Simulation summary

* Mg2SnSiN4 (I-42m), at 4 GPa: AM05 ε∞ (isotropic average) 5.192, long-wavelength index of refraction (isotropic average) 2.279, ne − no -0.178
* SrTa2S6 (P-31m): DFT-r2SCAN ε∞ (isotropic average) 7.905, long-wavelength index of refraction (isotropic average) 2.812
* K5AuI2Br2 (Cm): DFT-r2SCAN ε∞ (isotropic average) 2.812, long-wavelength index of refraction (isotropic average) 1.677
* Ga2STe2 (Cm): DFT-r2SCAN ε∞ (isotropic average) 7.687, long-wavelength index of refraction (isotropic average) 2.772
* Ga2AlPAs2 (P3m1): DFT-PBEsol (remark: doubtful) ε∞ (isotropic average) 11.69, long-wavelength index of refraction (isotropic average) 3.418
* Cs2Ca2SbAs (P4mm): DFT-PBEsol ε∞ (isotropic average) 6.378, long-wavelength index of refraction (isotropic average) 2.525
* MgHgTe2 (I-42d), at 1 GPa: DFT-PBEsol (remark: doubtful) ε∞ (isotropic average) 8.837, long-wavelength index of refraction (isotropic average) 2.973
* Al2Se5 (I4/m): DFT-PBEsol ε∞ (isotropic average) 10.25, long-wavelength index of refraction (isotropic average) 3.202
* In2SiGeO7 (Imma): HLE16 ε∞ (isotropic average) 3.812, long-wavelength index of refraction (isotropic average) 1.952
* CsNbO3 (P4mm): DFT (LDA) ε∞ (isotropic average) 4.267, long-wavelength index of refraction (isotropic average) 2.066, ne − no -0.301
* CaAlSiO4F (C2/c): DFT-PBEsol ε∞ (isotropic average) 2.967, long-wavelength index of refraction (isotropic average) 1.723
* Mg2CdHgZnS5 (Cm): r2SCAN+D3(BJ)-ATM ε∞ (isotropic average) 5.127, long-wavelength index of refraction (isotropic average) 2.264
* Cs2TaOBr3Cl2 (Fmm2): DFT-r2SCAN ε∞ (isotropic average) 2.906, long-wavelength index of refraction (isotropic average) 1.705
* CsNaCdO2 (C2/m): DFT-r2SCAN ε∞ (isotropic average) 3.721, long-wavelength index of refraction (isotropic average) 1.929
* Ag2ZnF4 (I-4): DFT-PBEsol (remark: doubtful) ε∞ (isotropic average) 2.511, long-wavelength index of refraction (isotropic average) 1.585
* Ga2Al2PAs3 (Fmm2): DFT-PBEsol (remark: doubtful) ε∞ (isotropic average) 10.90, long-wavelength index of refraction (isotropic average) 3.302
* RbLiCdO2 (C2/m), +3% biaxial strain in the (001) plane: DFT-PBEsol (remark: doubtful) ε∞ (isotropic average) 3.986, long-wavelength index of refraction (isotropic average) 1.996
* NaLiBe2Sb2 (C2/m): DFT-PBEsol (remark: doubtful) ε∞ (isotropic average) 10.76, long-wavelength index of refraction (isotropic average) 3.280
* Ruddlesden–Popper Sr3Ti2O7 (I4/mmm), -1.6% biaxial strain in the (001) plane: AK13 ε∞ (isotropic average) 4.883, long-wavelength index of refraction (isotropic average) 2.210, ne − no -0.069 [expt.: unstrained Sr3Ti2O7 (I4/mmm): electronic permittivity 4.7 (powder, infrared reflectivity fit)]
* Ga3AlPAs3 (Pmm2), +1.5% biaxial strain in the (001) plane: DFT-PBEsol (remark: doubtful) ε∞ (isotropic average) 12.13, long-wavelength index of refraction (isotropic average) 3.483
* RbKAuAs (Ama2), at 1.5 GPa: DFT-PBEsol (remark: doubtful) ε∞ (isotropic average) 7.746, long-wavelength index of refraction (isotropic average) 2.783
* Sr2LaYAg2Se6 (Cm): DFT-r2SCAN (remark: doubtful) ε∞ (isotropic average) 6.708, long-wavelength index of refraction (isotropic average) 2.590
* CsRbMg2Sb2 (P4mm): DFT-PBEsol (remark: doubtful) ε∞ (isotropic average) 7.821, long-wavelength index of refraction (isotropic average) 2.797
* CdInAlSe3Te (P1), +1.2% uniaxial strain along [100]: DFT-PBEsol (remark: doubtful) ε∞ (isotropic average) 7.912, long-wavelength index of refraction (isotropic average) 2.813